Simulation summary

MACE-MPA-0 (machine-learned potential) gives Tl4HgP4Te [No. 160] a stiffness matrix element C44 of 4.31 GPa, a ν_VRH of 0.420, a speed of sound (longitudinal, polycrystalline) of 2.878 km s⁻¹, a S-wave velocity of the polycrystalline material of 1.066 km s⁻¹ and a ΘD (elastic) of 116.7 K.
PET-OMat-S (machine-learned potential) gives SnBa2Te3 [No. 164] a stiffness matrix element C44 of 26.78 GPa, a ν_VRH of 0.267, a speed of sound (longitudinal, polycrystalline) of 3.203 km s⁻¹, a S-wave velocity of the polycrystalline material of 1.805 km s⁻¹ and a ΘD (elastic) of 173.8 K.
LDA gives Ga2CuRu [No. 225] a stiffness matrix element C44 of 78.25 GPa and a ν_VRH of 0.437.
r2SCAN predicts that In7As4Sb3 [No. 146] has a stiffness matrix element C44 of 22.25 GPa, a ν_VRH of 0.285, a Vickers hardness (empirical model) of 3.809 GPa, a speed of sound (longitudinal, polycrystalline) of 3.878 km s⁻¹, a S-wave velocity of the polycrystalline material of 2.127 km s⁻¹ and a ΘD (elastic) of 224.2 K.
PET-OMat-S (machine-learned potential) predicts that Cd5Ba [No. 191] has a stiffness matrix element C44 of 15.73 GPa, a ν_VRH of 0.357, a speed of sound (longitudinal, polycrystalline) of 2.596 km s⁻¹, a S-wave velocity of the polycrystalline material of 1.224 km s⁻¹ and a ΘD (elastic) of 136.2 K.
PET-MAD-S 1.6 (machine-learned potential) gives SnAlPt2Ca [No. 129] a stiffness matrix element C44 of 20.08 GPa, a ν_VRH of 0.431, a speed of sound (longitudinal, polycrystalline) of 3.186 km s⁻¹, a S-wave velocity of the polycrystalline material of 1.108 km s⁻¹ and a ΘD (elastic) of 137.0 K.
PET-OMAD-S (machine-learned potential) predicts that Ti3Mo3C4N2 [P4mm] has a stiffness matrix element C44 of 108.2 GPa, a ν_VRH of 0.285, a speed of sound (longitudinal, polycrystalline) of 8.122 km s⁻¹, a S-wave velocity of the polycrystalline material of 4.453 km s⁻¹ and a ΘD (elastic) of 688.7 K.
PET-OMat-S (machine-learned potential) gives AlPt7Ge2 [No. 139] a stiffness matrix element C44 of 67.24 GPa, a ν_VRH of 0.358, a speed of sound (longitudinal, polycrystalline) of 4.107 km s⁻¹, a S-wave velocity of the polycrystalline material of 1.930 km s⁻¹ and a ΘD (elastic) of 255.3 K.
HSE06 gives MnCrHf2 [No. 225] a stiffness matrix element C44 of 74.19 GPa, a maximum local spin moment of 3.446 μB, a ν_VRH of 0.247, a speed of sound (longitudinal, polycrystalline) of 4.654 km s⁻¹, a S-wave velocity of the polycrystalline material of 2.697 km s⁻¹ and a ΘD (elastic) of 345.4 K.
As measured, IrTi3 (Pm-3n) has a Debye temperature of 239 K (polycrystal, calorimetric, T³ term of the low-temperature heat capacity). PBEsol gives IrTi3 [No. 225] a stiffness matrix element C44 of 70.90 GPa, a ν_VRH of 0.337, a speed of sound (longitudinal, polycrystalline) of 5.417 km s⁻¹, a S-wave velocity of the polycrystalline material of 2.685 km s⁻¹ and a ΘD (elastic) of 363.9 K.
PBEsol gives La2Mg3O6 [No. 160] (remark: doubtful: the cell is unstable against strain in DFT) a stiffness matrix element C44 of 18.15 GPa, a ν_VRH of 0.401, a speed of sound (longitudinal, polycrystalline) of 5.453 km s⁻¹, a S-wave velocity of the polycrystalline material of 2.215 km s⁻¹ and a ΘD (elastic) of 302.1 K.
PET-OMat-S (machine-learned potential) predicts that TiIrRuAl6 [P4mm] has a stiffness matrix element C44 of 55.96 GPa, a ν_VRH of 0.302, a speed of sound (longitudinal, polycrystalline) of 5.697 km s⁻¹, a S-wave velocity of the polycrystalline material of 3.033 km s⁻¹ and a ΘD (elastic) of 384.8 K.
HSE06 gives ZnRuHf2 [No. 225] a stiffness matrix element C44 of 76.33 GPa, a ν_VRH of 0.320, a speed of sound (longitudinal, polycrystalline) of 4.491 km s⁻¹, a S-wave velocity of the polycrystalline material of 2.312 km s⁻¹ and a ΘD (elastic) of 296.5 K.
r2SCAN predicts that AlGaCo2 [No. 225] has a stiffness matrix element C44 of 148.1 GPa, a ν_VRH of 0.272, a speed of sound (longitudinal, polycrystalline) of 6.642 km s⁻¹, a S-wave velocity of the polycrystalline material of 3.717 km s⁻¹ and a ΘD (elastic) of 548.2 K.
PBEsol gives Ni2Au7 [No. 162] a stiffness matrix element C44 of 36.77 GPa, a ν_VRH of 0.408, a speed of sound (longitudinal, polycrystalline) of 3.601 km s⁻¹, a S-wave velocity of the polycrystalline material of 1.419 km s⁻¹ and a ΘD (elastic) of 191.3 K.
PET-MAD-S 1.6 (machine-learned potential) gives Y3O4At [P4/mmm] a stiffness matrix element C44 of 19.01 GPa, a ν_VRH of 0.250, a speed of sound (longitudinal, polycrystalline) of 4.531 km s⁻¹, a S-wave velocity of the polycrystalline material of 2.616 km s⁻¹ and a ΘD (elastic) of 327.8 K.
PBEsol predicts that Ag3NbSe4 [P-43m] has a stiffness matrix element C44 of 8.49 GPa, a ν_VRH of 0.294, a speed of sound (longitudinal, polycrystalline) of 2.824 km s⁻¹, a S-wave velocity of the polycrystalline material of 1.527 km s⁻¹ and a ΘD (elastic) of 166.8 K.
PET-MAD-S 1.6 (machine-learned potential) predicts that SnAlLiSe4 [No. 82] has a stiffness matrix element C44 of 25.99 GPa, a ν_VRH of 0.251, a speed of sound (longitudinal, polycrystalline) of 3.327 km s⁻¹, a S-wave velocity of the polycrystalline material of 1.919 km s⁻¹ and a ΘD (elastic) of 212.1 K.
EAM (force field) gives MoTa5 [No. 164] a stiffness matrix element C44 of 67.97 GPa, a ν_VRH of 0.335, a speed of sound (longitudinal, polycrystalline) of 4.379 km s⁻¹, a S-wave velocity of the polycrystalline material of 2.181 km s⁻¹ and a ΘD (elastic) of 280.4 K.
PET-OMat-S (machine-learned potential) predicts that SnAg4Sc5 [No. 123] has a stiffness matrix element C44 of 41.18 GPa and a ν_VRH of 0.374.
PBEsol predicts that Al2BSb3 [No. 119] has a stiffness matrix element C44 of 40.62 GPa, a ν_VRH of 0.275, a Vickers hardness (empirical model) of 5.146 GPa, a speed of sound (longitudinal, polycrystalline) of 4.829 km s⁻¹, a S-wave velocity of the polycrystalline material of 2.691 km s⁻¹ and a ΘD (elastic) of 303.9 K.
PET-MAD-S 1.6 (machine-learned potential) predicts that KCsBr2 [No. 166] has a stiffness matrix element C44 of 11.36 GPa, a ν_VRH of 0.259, a speed of sound (longitudinal, polycrystalline) of 2.592 km s⁻¹, a S-wave velocity of the polycrystalline material of 1.478 km s⁻¹ and a ΘD (elastic) of 140.7 K.
MACE-MPA-0 (machine-learned potential) gives PbGe8Si3 [No. 156] a stiffness matrix element C44 of 29.01 GPa, a ν_VRH of 0.283, a speed of sound (longitudinal, polycrystalline) of 4.769 km s⁻¹, a S-wave velocity of the polycrystalline material of 2.624 km s⁻¹ and a ΘD (elastic) of 302.0 K.
PET-OMAD-S (machine-learned potential) gives ScYCS [No. 187] a stiffness matrix element C44 of 86.24 GPa, a ν_VRH of 0.214, a speed of sound (longitudinal, polycrystalline) of 7.100 km s⁻¹, a S-wave velocity of the polycrystalline material of 4.281 km s⁻¹ and a ΘD (elastic) of 551.2 K.